When antifluorite Mg2Pb is calculated with HSEsol, the volume is 26.0 Å³ per atom. In experiments on it, the volume is 26.38 Å³/atom (293 K, diffraction).